DFT results

Calculations on SrCu<sub>2</sub>S<sub>2</sub> (P-3m1, No. 164) with r²SCAN50 yield a calculated E<sub>g</sub> of 4.99 eV. With HSE06, we obtain for orthorhombic V<sub>2</sub>O<sub>5</sub> (Pmmn, No. 59) (+3% biaxial strain in (100), no Poisson relaxation) a calculated E<sub>g</sub> of 3.48 eV. As measured, unstrained V2O5 (orthorhombic alpha-V2O5, Pmmn) has an optical gap of 2.47 eV (powder, UV-Vis absorption). Calculations on Ba<sub>2</sub>MgTeO<sub>6</sub> (Fm-3m, No. 225) (start: r²SCAN) with GW (G0W0 from r²SCAN) yield a calculated E<sub>g</sub> of 4.92 eV. Calculations on Sr<sub>2</sub>BiFeO<sub>5</sub> (Cmc2<sub>1</sub>, No. 36) with HSE06 yield a calculated E<sub>g</sub> of 3.42 eV. Calculations on CeCoGe (P4/nmm, No. 129) with r2SCAN yield a calculated E<sub>g</sub> of 0.00 eV. With M06-SX, we obtain for Sn3Hg3Se5Te (P3m1) a calculated E<sub>g</sub> of 0.00 eV. With r2SCAN, we obtain for Zn3SSe2 (Imm2) a calculated E<sub>g</sub> of 2.06 eV. With HSE06, we obtain for Cs6SrBr8 (R-3) a calculated E<sub>g</sub> of 5.38 eV. Calculations on Ba2Ti2Fe2As4O (I4/mmm) with r2SCAN yield a calculated E<sub>g</sub> of 0.00 eV. When it is measured, the band gap is 0 eV (a metal, no gap). With HSE06, we obtain for a random alloy of ZnSnAs<sub>0.208</sub>Sb<sub>1.792</sub> (I-42d, No. 122) a calculated E<sub>g</sub> of 0.51 eV. With M11-L, we obtain for ScAl<sub>5</sub>N<sub>6</sub> (P3m1, No. 156) (-3% isotropic strain within the (0001) plane) a calculated E<sub>g</sub> of 3.22 eV. Calculations on GaSb<sub>3</sub>O<sub>6</sub> (P2<sub>1</sub>, No. 4) with HSE06 yield a calculated E<sub>g</sub> of 3.34 eV. Calculations on BeBr<sub>2</sub> (Pca2<sub>1</sub>, No. 29) with G0W0 with spin-orbit coupling yield a calculated E<sub>g</sub> of 7.26 eV. Calculations on the (010) surface of orthorhombic-I HfO2 (Pbca) (5.0 Å film) with HISS+SOC yield a calculated E<sub>g</sub> of 6.14 eV. As measured, bulk HfO2 (monoclinic, P21/c) has a band gap of 5.8 eV. Calculations on Ag<sub>2</sub>BeGeTe<sub>4</sub> (I-4, No. 82) with HSE06 yield a calculated E<sub>g</sub> of 1.01 eV. With HSE06, we obtain for MgHgS2 (R3m) a calculated E<sub>g</sub> of 1.69 eV.